Task: estimate the r2SCAN meta-GGA result for tetragonal lanthanum magnesium palladium silicide (La2MgPd4Si3) [P-4m2].
Answer: permittivity at 633 nm (ε1) -1.9 and permittivity at 633 nm (ε2) 12

Q: What does r2SCAN meta-GGA give for hexagonal Nb2CoAl3 intermetallic [P6_3/mmc]?
A: The plasma frequency is 2.27 eV, the rms Fermi velocity is 2.09 ×10⁵ m/s, the resistivity times mean free path is 22.0 ×10⁻¹⁶ Ω m², the lowest plasma frequency is 2.22 eV, the highest plasma frequency is 2.37 eV and the resistivity times mean free path along best axis is 21.9 ×10⁻¹⁶ Ω m².

Q: What does r2SCAN meta-GGA give for In2LuAlSe5S [P1]?
A: The density is 5.905 g/cm³, the mean distance to the nearest neighbour is 2.561 Å, the lattice constant a is 6.735 Å, the lattice constant b is 6.771 Å, the lattice constant c is 7.208 Å and the mean distance from S to its 4 nearest neighbours is 2.638 Å.

Q: What does vdW-DF3-opt2 give for Pr2Te4O11 [C2/c]?
A: The volume is 15.3 Å³ per atom.
Experiment gives it a volume of 15.30 Å³/atom (diffraction).

Q: What does r2SCAN+U give for trirutile WV2O6 (temperature: 300 K)?
A: The cubic forces at classical thermal displacements percent of harmonic is 16, the four phonon percent of heat carrying phonons scattering is 5 and the tunnelling percent of conductivity is 6.

Q: What does DFT (PBEsol) give for rhombohedral B6Bi [R-3m]?
A: The lowest optical phonon at the zone centre (negative if imaginary) is 117.8 cm⁻¹.

Q: What does r2SCAN meta-GGA give for rhombohedral lithium americium oxide (Li7AmO6) [R3]?
A: The effective density of valence states at 300 K is 1.5e+21 per cm³, the distance to the next valence band of its spin is 0.00 eV and the distance to the valence top of the other spin is 0.90 eV.

Q: What does r2SCAN meta-GGA give for tetragonal holmium cadmium germanide (Ho2CdGe2) [P4/mbm]?
A: The resistivity at 300 K (a) is 43 μΩ cm and the resistivity at 300 K (c) is 33 μΩ cm.

Q: What does r2SCAN meta-GGA give for orthorhombic Sc2Ni3In5 intermetallic [Cmc2_1]?
A: The plasma frequency is 3.41 eV, the rms Fermi velocity is 4.06 ×10⁵ m/s, the resistivity times mean free path is 18.0 ×10⁻¹⁶ Ω m², the lowest plasma frequency is 2.06 eV, the highest plasma frequency is 4.70 eV and the resistivity times mean free path along best axis is 9.67 ×10⁻¹⁶ Ω m².

Task: estimate the r2SCAN+rVV10 result for amorphous 34.9In2O3–23.8Ga2O3–41.3ZrO2 (mol%) (remark: a learned potential made the glass).
Answer: harmonic heat capacity (100 K) 0.179 J/(g K), harmonic heat capacity (150 K) 0.266 J/(g K), harmonic heat capacity (200 K) 0.333 J/(g K), harmonic heat capacity (250 K) 0.382 J/(g K), harmonic heat capacity (300 K) 0.417 J/(g K) and harmonic heat capacity (400 K) 0.462 J/(g K)

Task: estimate the r2SCAN meta-GGA result for orthorhombic Sc4MgAg3 intermetallic [Pmmm].
Answer: nearest neighbours (Sc–Ag) 2.91 Å and nearest neighbours (Sc–Mg) 2.99 Å

Task: estimate the r2SCAN meta-GGA result for orthorhombic scandium tungsten silicide (Sc2W3Si4) [Pnma].
Answer: plasma frequency 1.21 eV, rms Fermi velocity 1.71 ×10⁵ m/s, resistivity times mean free path 62.4 ×10⁻¹⁶ Ω m², lowest plasma frequency 1.03 eV, highest plasma frequency 1.43 eV and resistivity times mean free path along best axis 46.7 ×10⁻¹⁶ Ω m²

Q: What does r2SCAN meta-GGA give for Li4SrP2 [R-3m] (at 600 K)?
A: The cubic forces at classical thermal displacements percent of harmonic is 27, the four phonon percent of heat carrying phonons scattering is 12 and the tunnelling percent of conductivity is 17.

Task: estimate the r2SCAN+rVV10 result for rhombohedral sodium indium neptunium chloride (Na2InNpCl6) [R3].
Answer: magnetisation 0.17 T

Q: What does DD-r2SCANH give for TiO2-II (under biaxial strain of -1.5% in the (001) plane, other dimensions fixed)?
A: The calculated smallest direct gap is 4.439 eV.
In experiments on unstrained TiO2 (anatase, I41/amd), the smallest direct gap is 3.5 eV.

Task: estimate the HSE06 hybrid DFT result for triclinic C9H10NO9Tb [P-1] (remark: 4f levels left out).
Answer: calculated band gap 3.75 eV

Q: What does r2SCAN meta-GGA give for Heusler InCu2Dy?
A: The resistivity at 300 K of a square wire 8 nm wide in r2SCAN is 29.5 μΩ cm.

Task: estimate the r2SCAN+U result for YFeW2O8 [P-1].
Answer: energy above hull 32 meV/atom and density 7.37 g/cm³

Q: What does r2SCAN+U give for rhombohedral silver chromium fluoride (Ag3CrF6) [R-3c]?
A: The rms displacement at 298 K (Ag, c) is 0.174 Å, the rms displacement at 298 K (Ag, perpendicular to c) is 0.182 Å, the rms displacement at 298 K (Cr, c) is 0.149 Å, the rms displacement at 298 K (Cr, perpendicular to c) is 0.144 Å, the rms displacement at 298 K (F, c) is 0.187 Å and the rms displacement at 298 K (F, perpendicular to c) is 0.199 Å.

Task: estimate the r2SCAN + SOC result for holes in monoclinic barium magnesium aluminum nitride (BaMg2Al2N4) [Cm].
Answer: Seebeck coefficient at 600 K (doping 1e+18 per cm³) 718 μV/K, Seebeck coefficient at 600 K (doping 1e+19 per cm³) 520 μV/K, Seebeck coefficient at 600 K (doping 1e+20 per cm³) 325 μV/K and Seebeck coefficient at 600 K (doping 1e+21 per cm³) 155 μV/K

Task: estimate the N12 result for orthorhombic ordered In0.5Ga0.5As0.25P0.75 [Pmm2].
Answer: calculated band gap 0.84 eV

Task: estimate the r2SCAN meta-GGA result for Ag2BeGeS4 [I-4].
Answer: highest polar longitudinal frequency 542 cm-1

Task: estimate the r2SCAN+U result for monoclinic manganese aluminum fluoride (MnAlF5) [C2/c] (remark: without LO-TO splitting).
Answer: top optical phonon 672 cm⁻¹

Q: What does r2SCAN meta-GGA give for Hf8C3N4 [C2/m]?
A: The interband ε2 (0.5 eV) is 51, the interband ε2 (0.75 eV) is 45, the interband ε2 (1 eV) is 38, the interband ε2 (1.25 eV) is 26, the interband ε2 (1.5 eV) is 19 and the interband ε2 (2 eV) is 14.